DFT results

Experiment gives Ga2S3 (Cc) a heat capacity of 25 cal/(mol K) (298 K). Experiment gives Ga2S3 (monoclinic ordered metal-deficient zinc blende, Cc) a standard entropy of 142.8 J/(mol K) (powder, 298 K, integration of measured heat capacity). PBEsol gives Ga₂S₃ (R3̄c, no. 167) a lowest zone-centre optic mode frequency (negative when imaginary) of 72.43 cm⁻¹, a linear CTE α_avg (300 K) of 11.07 ×10⁻⁶ K⁻¹, an overall Grueneisen parameter (T = 300 K) of 1.496, a Cp (300 K) of 115.00 J/(mol K) and an entropy at 298.15 K of 144.25 J/(mol K).
PET-OMAD-S (machine-learned potential) gives ordered InP₀.₅As₀.₅ (I4̄2d, no. 122) a lowest zone-centre optic mode frequency (negative when imaginary) of 56.55 cm⁻¹, a linear CTE α_avg (300 K) of 3.800 ×10⁻⁶ K⁻¹, an overall Grueneisen parameter (T = 300 K) of 0.469, a Cp (300 K) of 46.50 J/(mol K) and an entropy at 298.15 K of 71.52 J/(mol K).
PBEsol gives MoPt2-type VPt₂ a lowest zone-centre optic mode frequency (negative when imaginary) of 110.6 cm⁻¹, a linear CTE α_avg (300 K) of 7.789 ×10⁻⁶ K⁻¹, an overall Grueneisen parameter (T = 300 K) of 2.321, a Cp (300 K) of 73.47 J/(mol K) and an entropy at 298.15 K of 102.84 J/(mol K).
PBEsol gives ScAg₂Mg (Fm3̄m, no. 225) a lowest zone-centre optic mode frequency (negative when imaginary) of 84.63 cm⁻¹, a linear CTE α_avg (300 K) of 16.08 ×10⁻⁶ K⁻¹, an overall Grueneisen parameter (T = 300 K) of 1.842, a Cp (300 K) of 99.44 J/(mol K) and an entropy at 298.15 K of 154.72 J/(mol K).
PBEsol gives Heusler LiPd₂Ge (Fm3̄m, no. 225) a lowest zone-centre optic mode frequency (negative when imaginary) of 131.1 cm⁻¹, a linear CTE α_avg (300 K) of 15.23 ×10⁻⁶ K⁻¹, an overall Grueneisen parameter (T = 300 K) of 2.282, a Cp (300 K) of 94.92 J/(mol K) and an entropy at 298.15 K of 132.76 J/(mol K).
PET-OMAD-S (machine-learned potential) predicts that ZnAl₂Se₄ (I4̄, no. 82) has a lowest zone-centre optic mode frequency (negative when imaginary) of 78.94 cm⁻¹, a linear CTE α_avg (300 K) of 9.273 ×10⁻⁶ K⁻¹, an overall Grueneisen parameter (T = 300 K) of 0.711, a Cp (300 K) of 160.79 J/(mol K) and an entropy at 298.15 K of 231.56 J/(mol K).
PBEsol predicts that ordered In₀.₇₅Al₀.₂₅P (P4̄m2, no. 115) has a lowest zone-centre optic mode frequency (negative when imaginary) of 57.87 cm⁻¹, a linear CTE α_avg (300 K) of 4.098 ×10⁻⁶ K⁻¹, an overall Grueneisen parameter (T = 300 K) of 0.573, a Cp (300 K) of 44.42 J/(mol K) and an entropy at 298.15 K of 58.98 J/(mol K).
PET-OMAD-S (machine-learned potential) gives matlockite-type BaFBr (P4/nmm, no. 129) a lowest zone-centre optic mode frequency (negative when imaginary) of 70.80 cm⁻¹, a linear CTE α_avg (300 K) of 25.18 ×10⁻⁶ K⁻¹, an overall Grueneisen parameter (T = 300 K) of 1.856, a Cp (300 K) of 74.88 J/(mol K) and an entropy at 298.15 K of 121.38 J/(mol K).
PBEsol gives fluorite-type PtAl2 (Fm-3m) a lowest zone-centre optic mode frequency (negative when imaginary) of 239.9 cm⁻¹, a linear CTE α_avg (300 K) of 8.117 ×10⁻⁶ K⁻¹, an overall Grueneisen parameter (T = 300 K) of 1.528, a Cp (300 K) of 69.48 J/(mol K) and an entropy at 298.15 K of 87.90 J/(mol K).
Measurements on TiAl3 (I4/mmm) at ambient pressure find a linear thermal expansion coefficient of 13.5 10⁻⁶/K. Measurements on TiAl3 (I4/mmm) at ambient pressure find a linear thermal expansion coefficient of 10.65 10⁻⁶/K (293 to 1143 K) and a heat capacity of 90.48 J/(mol K) (powder, 298.15 K, adiabatic calorimetry). PBEsol predicts that D022 TiAl3 (I4/mmm) (at 6 GPa) has a lowest zone-centre optic mode frequency (negative when imaginary) of 218.9 cm⁻¹, a linear CTE α_avg (300 K) of 8.559 ×10⁻⁶ K⁻¹, a basal-plane linear expansion coefficient α⊥ at room temperature of 8.604 ×10⁻⁶ K⁻¹, a CTE ∥ c at room temperature of 8.467 ×10⁻⁶ K⁻¹, an overall Grueneisen parameter (T = 300 K) of 1.426 and a Cp (300 K) of 87.80 J/(mol K).
PBEsol predicts that CuAu-ordered Ga₀.₅Al₀.₅N (P4̄m2, no. 115) has a lowest zone-centre optic mode frequency (negative when imaginary) of 251.6 cm⁻¹, a linear CTE α_avg (300 K) of 3.371 ×10⁻⁶ K⁻¹, an overall Grueneisen parameter (T = 300 K) of 0.787, a Cp (300 K) of 33.08 J/(mol K) and an entropy at 298.15 K of 26.82 J/(mol K).
PBEsol gives Heusler TiNi₂Ga a lowest zone-centre optic mode frequency (negative when imaginary) of 123.1 cm⁻¹, a linear CTE α_avg (300 K) of 12.02 ×10⁻⁶ K⁻¹, an overall Grueneisen parameter (T = 300 K) of 2.072, a Cp (300 K) of 97.68 J/(mol K) and an entropy at 298.15 K of 129.36 J/(mol K).